DFT results

[r2SCAN] monoclinic Fe3PdP8 (P2/m): energy above hull = 60 meV/atom, cohesive energy = 4.15 eV/atom, states at Fermi level = 0.12 per eV per atom, unenhanced Sommerfeld coefficient = 3.4 mJ/(mol K²), density = 5.38 g/cm³
[r2SCAN] orthorhombic Ti6Co2Pt (Immm): energy above hull = 116 meV/atom, cohesive energy = 5.18 eV/atom, states at Fermi level = 0.88 per eV per atom, unenhanced Sommerfeld coefficient = 18.63 mJ/(mol K²), density = 7.25 g/cm³, formation energy with spin-orbit coupling = -0.376 eV/atom
[r2SCAN] hexagonal LiRh (P-6m2): energy above hull = 0.0 meV/atom, cohesive energy = 3.68 eV/atom, states at Fermi level = 0.54 per eV per atom, unenhanced Sommerfeld coefficient = 2.52 mJ/(mol K²), density = 6.95 g/cm³; vs experiment: Sommerfeld coefficient = 7.2 mJ/(mol K²) (at low temperatures, from the specific heat, on single crystals)
[r2SCAN] tetragonal La5Ge2As (I4/mcm): energy above hull = 91 meV/atom, cohesive energy = 4.73 eV/atom, states at Fermi level = 0.64 per eV per atom, unenhanced Sommerfeld coefficient = 12.00 mJ/(mol K²), density = 6.61 g/cm³
[r2SCAN] hexagonal Ni6ZnAl (P-6m2): energy above hull = 25 meV/atom, cohesive energy = 4.37 eV/atom, states at Fermi level = 0.63 per eV per atom, unenhanced Sommerfeld coefficient = 11.76 mJ/(mol K²), density = 8.37 g/cm³
[r2SCAN+rVV10] orthorhombic Ca2AuTe (Cmcm): energy above hull = 92 meV/atom, cohesive energy = 3.96 eV/atom, states at Fermi level = 0.41 per eV per atom, unenhanced Sommerfeld coefficient = 3.84 mJ/(mol K²), density = 5.86 g/cm³, formation energy with spin-orbit coupling = -1.276 eV/atom
[r2SCAN] hexagonal MgFeAl9 (P6_3/mmc): energy above hull = 90 meV/atom, cohesive energy = 3.52 eV/atom, states at Fermi level = 0.42 per eV per atom, unenhanced Sommerfeld coefficient = 11.0 mJ/(mol K²), density = 2.84 g/cm³
[r2SCAN] orthorhombic CoHf6N4 (Cmcm): energy above hull = 1 meV/atom, cohesive energy = 7.15 eV/atom, states at Fermi level = 0.32 per eV per atom, unenhanced Sommerfeld coefficient = 8.2 mJ/(mol K²), density = 13.42 g/cm³, formation energy with spin-orbit coupling = -1.503 eV/atom